First-principles data

Q: What does r2SCAN+rVV10 give for Rh3PbB2 in R-3m?
A: The net magnetic moment μ is 0.00 μ_B/atom.

Task: estimate the r2SCAN meta-GGA result for rocksalt strontium telluride.
Answer: calculated E_gap 2.17 eV
Measurements on SrTe (Fm-3m) find a smallest direct gap of 3.6 eV (optical spectroscopy).

Q: What does DFT (PBEsol) give for GaAl2NP2 in P3m1 (-1.5% biaxial strain in the (0001) plane) (remark: without LO-TO splitting)?
A: The highest phonon wavenumber at q = 0 (without LO–TO splitting) is 579 cm^-1.

Task: estimate the at 0 K, r2SCAN result for SrSn2Se4 in Ama2.
Answer: max. clamped EO coefficient rij 24.81 pm/V, maximum n³r (clamped) 424.1 pm/V and highest ratio of constant-strain n³r to relative permittivity along the field 24.78 pm/V

Task: estimate the DFT (PBEsol) result for the (11-20) surface plane of B2AsSb in R3m (7.1 Å film).
Answer: surface electron affinity χ 4.73 eV

Q: What does DFT (PBE) give for cadmium selenide in Cmc21?
A: The average volume per atom is 29.6 Å^3/atom.
In the lab, CdSe (P63mc) shows a volume of 28.05 Å³/atom (diffraction).

Q: What does r2SCAN meta-GGA give for ZrAl4C4 in R-3m?
A: The net magnetic moment μ is 0.00 μ_B/atom.

Task: estimate the DFT (PBE) result for the (111) surface plane of A15 tungsten (8.4 Å film).
Answer: work function Φ 4.42 eV
As measured, W (Im-3m) has a work function of 4.39 eV (single crystal, (111) face, Smith data set).

Task: estimate the r2SCAN meta-GGA result for BaAu3Ge in P4mm.
Answer: average volume per atom 23.6 Å^3/atom

Q: What does PET-OMAD-S (machine-learned potential) give for YScInN3 in P3m1?
A: The bulk elastic modulus is 177 GPa.

Q: What does r2SCAN meta-GGA give for ZrSb in P213?
A: The net magnetic moment μ is 0.00 μ_B/atom.

Q: What does HSE06 hybrid DFT give for the (110) surface plane of aluminum arsenide (18.1 Å film)?
A: The calculated E_gap is 1.62 eV.
When bulk AlAs (F-43m) is measured, the band gap is 2.17 eV (indirect, approximate).